trigonal YAg$_2$ScO$_4$ [P$\bar{3}$m1, #164] by DFT (r2SCAN) → enthalpy of formation -2.45 eV atom⁻¹
TiBe2 [Fd-3m] by DFT (r2SCAN) → enthalpy of formation -0.25 eV atom⁻¹
monoclinic Rb$_2$MgZr$_2$Te$_6$ [C2/m, #12] by r2SCAN+rVV10 → enthalpy of formation -1.13 eV atom⁻¹
chalcopyrite zinc tin arsenide by PBEsol+D3(BJ) (remark: doubtful: it includes the strain energy of another functional's geometry) → enthalpy of formation -0.09 eV atom⁻¹ [lab value: formation enthalpy -58.6 kJ/mol]
Ba6Y2Ga4O15 [P2/c] by DFT (r2SCAN) → enthalpy of formation -2.89 eV atom⁻¹
Ru2Si [Pnma] by MACE-MPA-0 (machine-learned potential) → enthalpy of formation -0.40 eV atom⁻¹
β-sodium disulfide [P6$_3$/mmc, #194] by PET-MAD (a learned potential that was trained on r2SCAN), at its own relaxed structure and not DFT's → enthalpy of formation -1.01 eV atom⁻¹ [lab value: formation enthalpy -398 kJ/mol (powder, 298.15 K, experimental value quoted from the National Bureau of Standards tables)]
orthorhombic La$_2$GeAs [Cmcm, #63] by r2SCAN+rVV10 → enthalpy of formation -1.38 eV atom⁻¹
tetragonal LaSc$_2$In$_3$ [P4/mmm, #123] by WC → enthalpy of formation -0.50 eV atom⁻¹
A15 Cr3Pt [Pm-3n] by DFT (PBEsol) → enthalpy of formation -0.02 eV atom⁻¹
HfCu4Al3 [P4/mmm] by MS-B86bl → enthalpy of formation -0.28 eV atom⁻¹
WSeS [P-3m1] by HSE06+D3 → enthalpy of formation -0.76 eV atom⁻¹
trigonal CaInAlCl$_6$ [P312, #149] by r2SCAN+rVV10 → enthalpy of formation -1.94 eV atom⁻¹
tetragonal CrZn$_{12}$ [I4/mmm, #139] by DFT (r2SCAN) → enthalpy of formation 0.04 eV atom⁻¹
CrRuO5 [P-421m, No. 113] by r2SCAN+rVV10 → enthalpy of formation -1.46 eV atom⁻¹
tetragonal Cs$_2$TlVOF$_5$ [I4mm, #107] by r2SCAN+U → enthalpy of formation -2.82 eV atom⁻¹